| composition | cell volume [Å³], measured |
|---|---|
| Os (hexagonal close-packed, P63/mmc, 2 atoms per cell, 300 K, powder XRD) | 27.94 |
| CoH18C6N2Cl4 (P-1, 62 atoms per cell, 183 K, diffraction) | 698 |
| ZrOs2 (P63/mmc, 12 atoms per cell, diffraction) | 198.8 |
| ErH2 (fcc, Fm-3m, 12 atoms per cell) | 134.5 |
| C6H4NCl3 (P21, 56 atoms per cell, 100 K, diffraction) | 733.9 |
| Rb2O (anti-fluorite, Fm-3m, 12 atoms per cell, 298 K) | 308.2 |
| CePt3B (P4mm, Z = 1, X-ray diffraction) | 81.36 |
| CsCdBr3 (Pm-3m, Z = 1, diffraction) | 151.4 |
| K2NbCuSe4 (Fddd, Z = 8) | 1846 |
| U2Mo (MoSi2 type, I4/mmm, 6 atoms per cell) | 115.7 |
| KLi2As (Pmmn, 8 atoms per cell) | 187.7 |
| BaZrF6 (Cmme, 32 atoms per cell, 293 K, X-ray diffraction) | 480.7 |